DFT results

* ZrSi2-type hafnium digermanide, +1.5% [100] uniaxial strain: PET-OMAD-S (machine-learned potential) volume per atom 18 Å^3/atom [expt.: unstrained HfGe2 (Cmcm): volume = 18.03 Å³/atom (diffraction)]
* hexagonal In3IrPdZr3 (space group No. 174): SevenNet-l3i5 (machine-learned potential) minimum optical phonon frequency ω_min at the Γ point (imaginary modes negative) 48.04 cm⁻¹
* P4_2/mnm MoO2(101)/Pm-3m BaMoO3(111): r2SCAN+rVV10 ideal work of separation 2.91 J/m^2, shortest film–substrate distance 1.96 angstrom
* monoclinic BaCaCo2O8 (space group No. 5): DFT (PBEsol) formation energy from the elements -1.5 eV per atom
* Y2HgI6 (space group P-31m): r2SCAN with spin–orbit coupling energy separation of the spin-split valence bands 0.00 meV, k-linear spin-splitting coefficient of the valence band 0.00 eV Å, conduction band spin-splitting energy 0.00 meV, spin-splitting coefficient αCB 0.00 eV Å
* trigonal GaIn6Mg10 (space group No. 162): r2SCAN meta-GGA volume per atom 23 Å^3/atom
* KAlBr4 (space group Pnna): r2SCAN+rVV10 (remark: without LO-TO splitting) top zone-centre optical mode 420 cm⁻¹
* P2_1/m Bi2In4S9(100) covered by Fm-3m Au(100): r2SCAN+rVV10 with HSE06 band edges (remark: this method failed a lab check: a barrier's change between two metals on one substrate) EF − Ev at the interface 1.83 eV
* amorphous Si66Mg20Ge14 oxide: r2SCAN+rVV10 (remark: a learned potential made the glass; the cells have voids) ε∞ 2.35, zero-frequency dielectric constant 5.33
* monoclinic Cl4KOV (space group No. 5): r2SCAN+rVV10 main component Vzz of the EFG tensor at K 0.35 ×10²¹ V/m², η of the EFG at K 0.07, unsigned quadrupole coupling constant (QCC) of K 0.504 MHz, highest pure quadrupole resonance frequency of potassium 0.252 MHz, main component Vzz of the EFG tensor at V -2.18 ×10²¹ V/m², η of the EFG at V 0.66
* Pm-3m TmTl(111) on P-3m1 Pr2O2Se(0001): r2SCAN+rVV10 shortest film–substrate distance 2.03 angstrom, interface dipole barrier 0.54 eV
* monoclinic CuNi2Pd8 (space group No. 12): r2SCAN meta-GGA partial DOS of Ni 3d states at EF per eV and Ni atom 0.71, partial DOS of Pd 4d states at EF per eV and Pd atom 0.67, partial DOS of Cu 3d states at EF per eV and Cu atom 0.22
* tetragonal lead iron tantalate (Pb2FeTaO6) (space group No. 123), under biaxial strain of -2.4% in the (110) plane: OFR2 (remark: not the ground state) density of states within about 0.2 eV of the Fermi energy 0.296 states/eV per atom, spin polarization P close to the Fermi level -45.79 %, maximum spin magnetic moment on a single atom 3.396 Bohr magnetons [expt.: unstrained Pb2FeTaO6 (alloy, R3m): ordered moment = 3.08 μB (for Fe, 10 K, neutron powder diffraction)]
* monoclinic Hf2ScTe4 (space group No. 12): r2SCAN+rVV10 λ at the reflectance dip 640 nm, reflectance at the local minimum of the reflection spectrum 28 %
* orthorhombic CuRbSe4 (space group No. 19): r2SCAN+rVV10 formation energy from the elements -0.5 eV per atom
* monoclinic PaRb2Se4U (space group No. 10): r2SCAN+rVV10 distance between the nearest protactinium and selenium atoms 2.92 angstrom, distance between the nearest uranium and selenium atoms 2.95 angstrom, distance between the nearest rubidium and selenium atoms 3.39 angstrom